DFT results

r²SCAN+rVV10 gives LuAgCd<sub>2</sub>Se<sub>4</sub> (P3m1) a heat of formation of -1.01 eV/atom.
r²SCAN+rVV10 predicts that Hf<sub>4</sub>B<sub>4</sub>Bi<sub>3</sub> (P-3m1) has a magnetic moment per atom of 0.00 Bohr magnetons per atom.
DFT (PBEsol) predicts that sodium hexafluoroantimonate(V) (NaSbF<sub>6</sub>) (Fm-3m) (at p = 3 GPa) (remark: doubtful) has a hole effective mass (harmonic mean over directions) of 4.227 m₀.
PBE linear response, Monte Carlo gives half-Heusler MnNiSb (F-43m) (transition: Curie) a Curie point from linear-response theory of 1021 K. In the lab, it shows a Curie temperature of 730 K (roughly).
PET-OMAD-S (machine-learned potential) predicts that TiNb<sub>2</sub>Al (P4/mmm) has a K<sub>0</sub> of 128 GPa.
DFT (r2SCAN) predicts that Pd<sub>2</sub>PbSb (P-6m2) has an average volume per atom of 21.2 Å³/atom.
AM05 predicts that CsCl-type rhodium aluminide (at p = 4.5 GPa) has an average volume per atom of 12.8 Å³/atom.
DFT (r2SCAN) gives HfFe<sub>8</sub>Al<sub>4</sub> (I4/mmm) a heat of formation of -0.17 eV/atom.
DFT-LDA gives cubic indium(III) phosphide (F-43m) (-1% biaxial strain parallel to (001)) an average volume per atom of 24.4 Å³/atom. Measurements on unstrained InP (F-43m) find a volume of 25.41 Å³/atom (diffraction).
DFT (r2SCAN) gives MgAl3 (Pm-3m) an average volume per atom of 17.3 Å³/atom.
r²SCAN+U predicts that TlFeCl6 (R-3) has a maximum local magnetic moment of 4.05 μB, a magnetization of 0.00 T and an energy gain of the FM state over the most stable alternative spin configuration of -8.3 meV per magnetic atom.
a calculation of effective masses (r²SCAN on HSE06's structure, without spin-orbit coupling) gives enargite-type copper(I) tetrathiophosphate a hole effective mass in the lightest direction of 0.78 m₀, a hole effective mass in the heaviest direction of 1.54 m₀, a VB1–VB2 splitting at the VBM of 0.42 eV, a closest approach in energy of the next band to the lowest conduction band in the vicinity of the CBM of 0.00 eV, a minimum energy spacing between the highest and second-highest valence bands near the band edge of 0.00 eV and a r2SCAN mean effective mass m* of the heavier carrier type of 1.10 m₀.